At the r2SCAN level, La$_3$Zn$_3$SbSi$_2$O$_{14}$ (P321) shows a n(O 2p) per atom summed over filled states of 5.1 and a centre of gravity of the occupied O 2p states with respect to the top of the valence band of -2.43 eV.
At the r2SCAN level, Rb6Pd2O5 (Cm) shows a hole mass 5° off [101] of 5.9 m₀.
At the r2SCAN+D4 level, a $\mathrm{As_{Ga}}^{0}$ center (site 1 of 3) in In$_3$Ga$_3$As$_2$Sb$_4$ (P3m1) (relative to the pure elements, supercell of 36 atoms) shows a defect formation enthalpy ΔH$_f$ of 1.7 eV.
At the rMS-RPBEl level, TaSn$_4$S$_{10}$ (P-3m1) shows a N(E) within ~0.4 eV of E$_F$ of 0.144 states/eV per atom.
At the r2SCAN level, Zr$_5$Sn$_2$Ge$_2$ (Cmce) shows a V$_{zz}$ at the Sn nucleus of 14.9 ×10²¹ V/m², an EFG asymmetry (Sn) of 0.43, a V$_{zz}$ at the Ge nucleus of 7.44 ×10²¹ V/m², an EFG asymmetry (Ge) of 0.11, a Ge NQCC (absolute value) of 35.2 MHz and a highest NQR transition frequency for Ge of 5.87 MHz.
According to HSE06 + SOC, electrons in La2ScSbO7 (Imma) has an absolute Seebeck coefficient S(T = 900 K) at doping level N = 1e+18 cm⁻³ of -563 μV/K, an absolute Seebeck coefficient S(T = 900 K) at doping level N = 1e+19 cm⁻³ of -366 μV/K, an absolute Seebeck coefficient S(T = 900 K) at doping level N = 1e+20 cm⁻³ of -181 μV/K and an absolute Seebeck coefficient S(T = 900 K) at doping level N = 1e+21 cm⁻³ of -52 μV/K.
According to r2SCAN+rVV10, Cs$_3$Sn$_2$I$_2$Br$_5$ (I4/mmm) has an electron mass m* in the basal (ab) plane of 0.18 m₀ and a m$_e$* along c of 6.1 m₀.
At the r2SCAN level, Al(SeH)Se (Pm) shows a shear modulus of elasticity of 8 GPa and a Young's modulus of elasticity of 20 GPa.
According to r2SCAN with HSE06 band edges, a $\mathrm{N_{O}}$ center in strontium stannate (Imma) (8g site at (0.25, 0.04, 0.25)) (remark: The perfect crystal gains by a distortion that a defect or a carrier set off in another calculation, so it is probably unstable at 0 K, and these numbers are for the undistorted form) has a (+/0) donor level above the valence band of 1.38 eV, a (+/0) donor level below the conduction band of 2.09 eV, a (0/-) acceptor level above the valence band of 2.33 eV and a (0/-) acceptor level below the conduction band of 1.14 eV.
Measurements on unstrained NbS2 (P63/mmc) find a band gap of 0 eV (a metal, no gap). According to r2SCAN+rVV10, 2H-niobium disulfide (P6$_3$/mmc) (+2% [11-20] uniaxial strain) has a calculated energy gap of 0.0 eV.
At the r2SCAN+SOC level, CaIn$_2$PbBr$_6$ (R3) (under uniaxial strain of +3% in the [0001] direction, other dimensions fixed) shows an energy relative to the unstrained structure of 1.774 meV per atom and a tension-positive uniaxial stress of 0.505 GPa.
At the r2SCAN+U level, NiCr$_2$V$_3$(PO$_4$)$_6$ (P1) shows a V$_{zz}$ at the Ni nucleus of 0.70 ×10²¹ V/m², an EFG asymmetry (Ni) of 0.40, a Ni NQCC (absolute value) of 2.75 MHz and a highest NQR transition frequency for Ni of 1.41 MHz.
According to r2SCAN, Sc$_4$SeS$_5$(201) surface (C2/m) (outermost layer a half-occupied layer of Se, subsurface S) has an E$_{surf}$ of 0.5 J m⁻².
At the PBEsol + SOC level, Zr$_6$RuSb$_2$ (P-62m) shows a resistivity ρ at 300 K of 100 μΩ·cm.
At the HSE06 + SOC level, SrAg$_2$GeSe$_4$ (I222) shows a number density of carriers of each sign without doping at 600 K of 1.4e+16 cm^-3 and a number density of carriers of each sign without doping at 900 K of 3.2e+17 cm^-3.
According to HSE06, a $\mathrm{Cr_{Mg}}$ center in BaMg$_5$As$_4$ (P-3m1) (2d (1/3, 2/3, z) with z = 0.21) has a (+/0) donor level above the valence band of 0.23 eV, a (+/0) donor level below the conduction band of 1.15 eV, a (0/-) acceptor level above the valence band of 0.80 eV and a (0/-) acceptor level below the conduction band of 0.58 eV.
According to r2SCAN+rVV10, RbKP$_3$ (Fmmm) has a P–P nearest-neighbor distance of 2.15 angstrom, a shortest K–P bond length of 3.33 angstrom and a shortest Rb–P bond length of 3.53 angstrom.
According to r2SCAN+rVV10, KNaCuAsO$_4$ (I-4) has a cell volume per atom of 14 Å³ per atom.
According to r2SCAN with HSE06 band edges, a $\mathrm{V_{K}}$ center in K$_2$(OH)Br (P2$_1$/m) (2e (0.2, 0.25, 0.38), under optimal growth conditions for forming this defect) (remark: further charges may be stable) has a formation energy (E$_F$ = E$_g$/2) of 0.97 eV.
According to HSE06 + SOC, electrons in LaMoN$_3$ (R3c) has an absolute Seebeck coefficient S(T = 300 K) at doping level N = 1e+18 cm⁻³ of -618 μV/K, an absolute Seebeck coefficient S(T = 300 K) at doping level N = 1e+19 cm⁻³ of -421 μV/K, an absolute Seebeck coefficient S(T = 300 K) at doping level N = 1e+20 cm⁻³ of -231 μV/K and an absolute Seebeck coefficient S(T = 300 K) at doping level N = 1e+21 cm⁻³ of -81 μV/K.
According to HSE06, Sb on Sn's site next to Ta on Sn's site in rutile SnO2 (P42/mnm) has a binding energy (positive means attraction) for Fermi level at the valence band maximum of -0.32 eV, a binding energy (positive means attraction) for Fermi level in the middle of the gap of -0.32 eV, a binding energy (positive means attraction) for Fermi level at the conduction band minimum of -0.32 eV and a binding energy (positive means attraction) for neutral defects of -0.32 eV.
According to r2SCAN, Rb$_2$CuBr$_3$Cl (Amm2) (remark: not the ground state) has a formation energy from the elements of -1.5 eV atom⁻¹.
At the r2SCAN level, Ba$_3$O$_2$S(10-12) surface (P-3m1) (outermost layer Ba, subsurface O) shows an E$_{surf}$ of 0.3 J m⁻².
According to r2SCAN, TiV$_2$N$_3$ (Immm) has a calculated energy gap of 0.0 eV.